Computed values

Within r²SCAN, tetragonal Tl4CdV5O15Cl (space group P4) is found to have an elastic constant C16 of 1.8 GPa.

Within r²SCAN, monoclinic K2CaHfSe4 (space group P2/m) is found to have an effective mass of electrons of 0.54 m₀.

Within r2SCAN+rVV10, a neutral Te-site vacancy in monoclinic Bi3SbTe6 (space group P21/m) is found to have a ΔM_tot per vacancy of 0.00 Bohr magnetons.

TaFe4In (space group F-43m) was studied in r2SCAN + spin-orbit coupling, where its orbital moment per Ta atom (M ∥ a) equals -0.058 Bohr magnetons, its orbital moment per Fe atom (M ∥ a) equals 0.060 Bohr magnetons and its orbital moment per In atom (M ∥ a) equals 0.003 Bohr magnetons.

triclinic ZnZr2WO8 (space group P-1) was studied in r²SCAN, where its ρ_calc equals 6.77 g/cm3, its formation energy with respect to competing phases equals 98 meV per atom and its E_coh per atom equals 6.47 eV/atom.

monoclinic BaTeCl6 (space group C2/m) was studied in r2SCAN+rVV10, where its formation energy equals -1.57 eV/atom.

Within r²SCAN, triclinic Ca4Ti3SnSi4O20 (space group P-1) is found to have an EFG tensor eigenvalue Vzz for Sn of -14.1 ×10²¹ V/m² and an asymmetry parameter η of the Sn EFG tensor of 0.10.

Within PET-OMat-S+D3(BJ) (machine-learned potential), neutral antisite Se on the Sn sublattice in trigonal HfSn2Se6 (space group P-3m1) (36-atom cell, from the pure elements) is found to have a defect formation enthalpy ΔHf of 1.61 eV.

Within r2SCAN+rVV10, the (1-20) face of triclinic Ga3OBr5 (space group P-1) is found to have an E_surf of 0.16 J m⁻².

Within r²SCAN, C49 HfSi2 (space group Cmcm) (at 300 K) is found to have a median vg of heat-carrying phonons along the direction of lowest κ of 2.5 km/s and a τ_median of heat carriers along the axis of smallest κ of 42 ps.

V 2p3/2 core-level photoemission in CrVO4-type indium orthovanadate was studied in HSE, where its VBM-referenced binding energy (BE) equals 513.88 eV.

Within r²SCAN, cubic MgNi4In (space group F-43m) is found to have a g(EF) of 0.89 per eV per atom.

Within r²SCAN, orthorhombic AgBiSnS4 (space group Imma) (remark: without LO-TO splitting) is found to have a top zone-centre optical mode of 311 cm^-1.

Within r²SCAN, orthorhombic PaTcSiH2 (space group Cmcm) is found to have a CIE L* of 78, a CIELAB a* of 1, a b* of 10 and a C* value in CIELAB color space of 10.

tetragonal yttrium orthoniobate (space group I41/a) (+2.4% biaxial strain in the (001) plane, other dimensions held) was studied in HSE, where its computed minimum vertical band gap equals 5.518 eV. In experiments on unstrained YNbO4 (monoclinic fergusonite, C2/c), the band gap is 4.55 eV (powder, UV-vis diffuse reflectance).

triclinic Zr2SO3I4 (space group P1) was studied in HSE06+D3, where its computed band-gap energy equals 3.09 eV.

orthorhombic YSc5Ir6 (space group Cmmm) was studied in r²SCAN, where its g(EF) equals 0.27 per eV per atom.

Within r2SCAN+U+rVV10, monoclinic NiCl6F2 (space group C2/m) is found to have a spin polarization of the current of -3 %.

rhombohedral BaCaRu2O8 (space group R-3) was studied in r2SCAN shifted to the HSE06 gap, where its long-wavelength limit of the optical refractive index n∞ equals 2.09, its ε∞ equals 4.39, its refractive index at 589 nm equals 2.21, its birefringence Δn at long wavelengths equals 0.039, its optical anisotropy Δn (589 nm) equals 0.015 and its threshold energy for direct absorption of 1 per micrometer equals 2.64 eV.

rhombohedral CsNaPtH2 (space group R3m) was studied in MS2, where its computed band-gap energy equals 1.88 eV.

Ti2Pt2Au (space group P4/mbm) was studied in r²SCAN, where its V/N equals 16.4 Å^3/atom.

Within r²SCAN, tetragonal SrCaMo2O8 (space group I-4m2) (remark: signs depend on the cell's orientation) is found to have an ionic Pockels coefficient r13 of 1.03 pm/V and an ionic Pockels coefficient r51 of 0.36 pm/V.

monoclinic Sr2AuO3 (space group C2/m) was studied in an optimally tuned hybrid (PBE-based, with a spin-orbit correction), where its excess of the minimum direct energy gap over Eg as predicted by the optimally tuned hybrid equals 0.17 eV.

monoclinic RaCoPoO6 (space group C2) was studied in r2SCAN+U, where its m*_DOS (electrons) equals 7.1 m₀, its effective DOS Nc (T = 300 K) equals 4.8e+20 cm⁻³, its spacing of the two lowest conduction bands in the spin channel of the CBM equals 0.14 eV, its hole mass equals 8.3 m₀, its mh* (DOS) equals 7.8 m₀ and its effective DOS Nv (T = 300 K) equals 5.5e+20 cm⁻³.